Within EAM (force field), CoCu₃ [No. 139] is found to have a stiffness matrix element C44 of 86.65 GPa, a Poisson's ratio (Hill) of 0.311, a polycrystalline P-wave velocity of 4.769 km/s, a speed of sound (shear waves, polycrystal) of 2.499 km/s and a Debye characteristic temperature from elastic data of 367.2 K. La4O5Se [P-3m1] was studied in r2SCAN, where its bulk modulus B0 equals 110 GPa. Within PET-OMat-S (machine-learned potential), Cu at the Mg position (Cu_{Mg}) in MgPd₅P [No. 123] (1 in every 4 substituted) is found to have a substitutional energy of 1.91 eV. Within PBEsol+DMFT at 600 K with a fixed double counting, paramagnetic, Li₂Fe₃Ni₉BP₆ [No. 174] (double counting: fixed, kelvin: 600) is found to have a DMFT spectral gap in the paramagnetic state of 0.0 eV, a DMFT quasiparticle mass enhancement m*/mb of 2.1, a Sommerfeld coefficient γ per formula unit from DMFT of 84.2 mJ/(mol K²), a largest long-lived local moment of the paramagnet along a single axis from dynamical mean-field theory of 1.2 μ_B and a maximum instantaneous local moment along a single axis (DMFT) of 2.11 μ_B. Within r2SCAN, NiMo [No. 221] is found to have a formation energy from the elements of 0.35 eV per atom. In experiments on AuY (Pm-3m), the volume is 22.54 Å³/atom (diffraction). Within PET-OMAD-S (machine-learned potential), B2 AuY is found to have a V/N of 22.3 A^3/atom. Ba2H2ICl [P4mm] was studied in r²SCAN+rVV10 (remark: without LO-TO splitting), where its highest phonon wavenumber at q = 0 (without LO–TO splitting) equals 888 cm^-1. Within r²SCAN+D4, ScAl₂Se₃Br₂ [No. 164] is found to have a theoretical VBM–CBM gap of 1.67 eV. Ga2AsN [P-4m2] was studied in LDA, where its formation energy referenced to the F4̄3m phases of GaAs and GaN equals 310.5 meV/atom. Within r2SCAN, ScFe₂Si₂ [No. 57] is found to have a mass density of 5.37 g/cm^3 and a cohesive energy of the solid of 5.11 eV per atom. Within r²SCAN+D3(BJ), a free-standing 2D crystal of ordered InSe₀.₅S₀.₅ [No. 6] (1L) is found to have a cleavage energy Ecl of 0.25 J/m2. Within a constant relaxation time in r²SCAN with spin-orbit coupling, CaGaTeBr3 [P3m1] (temperature: 300, doping: 19) is found to have a S (ne = 10¹⁹ cm⁻³, T = 300 K, constant τ) of -325 uV/K and a thermoelectric power from the band structure alone for 10¹⁹ holes/cm³ at room temperature of 236 uV/K. fayalite (iron orthosilicate) was studied in r²SCAN+U, where its magnetization M equals 0.00 μB per atom. Within PBEsol, SrBi [No. 194] (compare: mixture) is found to have a volume V from the PBE functional revised for solids (PBEsol) of 38.38 A^3/atom and an E_form at the PBEsol level of -0.858 eV per atom. Within r²SCAN+rVV10, NbSeCl3 [P2/c] is found to have a mass density of 3.73 g/cm^3, a formation energy ΔEcp relative to the most competing phases of -6 meV/atom and a cohesive energy of the solid of 4.08 eV per atom. Y₅Al₂Sb [No. 63] was studied in r²SCAN, from the Fermi surface, where its directionally averaged Drude plasma energy equals 1.27 eV. AgCu2Al [P-6m2] was studied in r2SCAN, where its V/N equals 16.0 A^3/atom. SbB3N4 [P-43m] was studied in PET-OMAD-S (machine-learned potential), where its lowest zone-center optical phonon frequency (negative if imaginary) equals -78.60 cm^-1. Li₂VO₂N [No. 36] was studied in r²SCAN+rVV10, where its magnetization M equals 0.00 μB per atom. CuAu-ordered Ga₀.₅Al₀.₅As was studied in PBE+D3(BJ), where its theoretical VBM–CBM gap equals 1.02 eV. Measurements on CuInSe2 (I-42d) find a formation enthalpy of -0.52 eV/atom. Within LDA, chalcopyrite copper indium diselenide [No. 122] (remark: doubtful: it includes the strain energy of another functional's geometry) is found to have a formation energy from the elements of -0.40 eV per atom. Within PBEsol, a neutral F-site vacancy (V_{F}) (3-fold site) in PbCl2-type calcium fluoride (calculated in a cell of 24 atoms) is found to have a total spin magnetic moment of the cell of 1 μ_B and a largest local spin magnetic moment μ_spin of 0.035 μ_B. K₄HgCS [No. 160] (under biaxial strain of +2% in the (0001) plane, other dimensions fixed) was studied in PBEsol, where its energy difference ΔE with respect to the unstrained lattice equals 1.806 meV/atom and its half-trace of the in-plane stress tensor (compression negative) equals 0.846 GPa. Ru₂RhAg [No. 156] was studied in PBEsol, where its resistivity ρ at 300 K equals 15.9 micro-ohm cm.